Simulation summary

BaGeF6 [R-3m] was studied in DFT-r2SCAN, where its formation energy per atom equals -3.37 eV atom⁻¹.
NaInSe2 [R-3m] (-2.4% biaxial strain in the (0001) plane) was studied in DFT-PBEsol, where its average volume per atom equals 23.0 A^3/atom. When unstrained NaInSe2 (R-3m) is measured, the volume is 23.79 Å³/atom (diffraction).
DyMgCu [P-62m] was studied in DFT-r2SCAN, where its average volume per atom equals 21.0 A^3/atom.
Within r²SCAN, for the best-conducting or the mean polarisation, Sr2Mg3In [P6_3/mmc] is found to have a lowest plasmon energy (best-conducting or mean polarization) of 10.07 eV.
Within DFT-PBEsol, AgAlS2 [P3m1] (+0.75% uniaxial strain parallel to [0001]) is found to have an average volume per atom of 17.9 A^3/atom. In experiments on unstrained AgAlS2 (P3m1), the volume is 18.14 Å³/atom (diffraction).
Within AM05, LiSb3O8 [P2_1/c] (under 9 GPa pressure) is found to have a calculated band gap of 1.52 eV.
Within EAM (force field), B2 TaW is found to have an average volume per atom of 16.8 A^3/atom.
Rh2Te [Pnma] was studied in DFT-r2SCAN, where its crystal density equals 10.95 g cm⁻³, its cohesion energy equals 4.56 eV atom⁻¹ and its density of states at the Fermi energy equals 0.26 per eV per atom.
Within DFT-HSE06, NaYP2O7 [P2_1] is found to have a calculated minimum direct energy gap of 7.30 eV.
CuZnSeBr [P3m1] was studied in DFT-r2SCAN, where its crystal density equals 5.24 g cm⁻³, its formation energy with respect to competing phases equals 85 meV atom⁻¹ and its cohesion energy equals 2.89 eV atom⁻¹.
Within PBE+D3(BJ), ordered Mg0.5Cd0.5S [P3m1] ([0001] axis strained by +3%, remaining dimensions unchanged) is found to have an energy difference ΔE with respect to the unstrained lattice of 4.945 meV atom⁻¹ and a longitudinal stress in uniaxial tension (+) or compression (−) of 2.687 GPa.
Within r²SCANh, orthorhombic LuFeO3 [Pnma] is found to have a calculated minimum direct energy gap of 3.11 eV and a crystal density of 8.53 g cm⁻³. When it is measured, the optical gap is 2.06 eV (orthorhombic perovskite, powder, direct-transition Tauc fit, UV-vis absorbance) and the density is 8.46 g/cm³ (single crystal, X-ray density, X-ray diffraction).